{"compound": "Ga4Pt3TiY2", "space_group": "P-4m2", "method": "r²SCAN", "energy of formation [eV/atom]": -0.94}
{"compound": "Ga2Mg2Te5", "space_group": "P-3m1", "method": "r2SCAN+rVV10", "energy of formation [eV/atom]": -0.65}
{"compound": "SnPdZr", "space_group": "P63/mmc", "method": "LDA", "energy of formation [eV/atom]": -0.77}
{"compound": "AlIn4P4Sb", "space_group": "R3m", "method": "MACE-MPA-0 (machine-learned potential)", "energy of formation [eV/atom]": -0.22}
{"compound": "Pt3PdHf4", "space_group": "Pm", "method": "r²SCAN", "energy of formation [eV/atom]": -1.09}
{"compound": "Ag2AsS2", "space_group": "C2/m", "method": "r²SCAN", "energy of formation [eV/atom]": -0.10}
{"compound": "Sc4Mg3O9", "space_group": "C2/m", "method": "PBEsol", "energy of formation [eV/atom]": -3.21}
{"compound": "Ga2IrNiCo2Fe2", "space_group": "P-4m2", "method": "r²SCAN", "energy of formation [eV/atom]": -0.30}
{"compound": "Fe4KRbS6", "space_group": "Amm2", "method": "r²SCAN", "energy of formation [eV/atom]": -0.92}
{"compound": "Cu8Ni4Ca", "space_group": "I4/mmm", "method": "r²SCAN", "energy of formation [eV/atom]": -0.03}
{"compound": "Ti8Mo", "space_group": "I4/mmm", "method": "PBEsol", "energy of formation [eV/atom]": 0.04}
{"compound": "Gd2OSeF2", "space_group": "P63/m", "method": "r²SCAN", "energy of formation [eV/atom]": -3.67}
{"compound": "adamite-type Co2PO5H", "method": "r2SCAN+U", "energy of formation [eV/atom]": -1.82}
{"compound": "GaAl(H2S)BrCl5·H2O", "space_group": "P1", "method": "r²SCAN", "energy of formation [eV/atom]": -1.16}
{"compound": "C14H12O8Zn2", "space_group": "I41/a", "method": "r2SCAN+rVV10", "energy of formation [eV/atom]": -0.59}
{"compound": "InCdSbTe", "space_group": "R3m", "method": "r2SCAN+rVV10", "energy of formation [eV/atom]": -0.34}
{"compound": "cubic CaSiO3 perovskite", "space_group": "Pm-3m", "method": "r²SCAN", "energy of formation [eV/atom]": -3.08, "lab value": "CaSiO3 (wollastonite, P-1): formation enthalpy -1634 kJ/mol (298 K, derived from calorimetric measurements)"}
{"compound": "MgSc2CSn", "space_group": "P4/mmm", "method": "optB86b-vdW", "energy of formation [eV/atom]": -0.65}
{"compound": "La3RhIn5", "space_group": "P-62m", "method": "r²SCAN", "energy of formation [eV/atom]": -0.74}
{"compound": "SnPd8Pt2", "space_group": "C2/m", "method": "r²SCAN", "energy of formation [eV/atom]": -0.22}
{"compound": "GeS2", "space_group": "I-42d", "method": "PBEsol", "energy of formation [eV/atom]": -0.34, "lab value": "GeS2 (P21/c): formation enthalpy -125 kJ/mol (at 298 K, by fluorine bomb calorimetry)"}
{"compound": "α-Ta2SrO6", "method": "optB86b-vdW", "energy of formation [eV/atom]": -3.21}
{"compound": "NpScYO6", "space_group": "P-31c", "method": "r²SCAN", "energy of formation [eV/atom]": -3.50}
{"compound": "Ca2SiSe4", "space_group": "P21/m", "method": "HSE06", "energy of formation [eV/atom]": -1.43}
{"compound": "Cd2BiSbAs2O10", "space_group": "P1", "method": "r²SCAN", "energy of formation [eV/atom]": -1.47}
{"compound": "CuLaMg2Ba", "space_group": "P4/mmm", "method": "BEEF-vdW", "energy of formation [eV/atom]": 0.03}
{"compound": "LaB2", "space_group": "P6/mmm", "method": "r²SCAN", "energy of formation [eV/atom]": -0.26}
{"compound": "Pd10YSr", "space_group": "Pmmm", "method": "r²SCAN", "energy of formation [eV/atom]": -0.45}
{"compound": "Rh2Pd", "space_group": "I4/mmm", "method": "PET-OMat-S (machine-learned potential)", "energy of formation [eV/atom]": 0.05}
{"compound": "Ga5InN6", "space_group": "Pmc21", "method": "r²SCAN", "energy of formation [eV/atom]": -0.53}
{"compound": "PaNaO3", "space_group": "Pm-3m", "method": "r²SCAN", "energy of formation [eV/atom]": -3.22}
{"compound": "orthorhombic GeS", "space_group": "Pnma", "method": "LAK", "energy of formation [eV/atom]": -0.25, "lab value": "formation enthalpy -69 kJ/mol, or -0.358 eV/atom (298 K)"}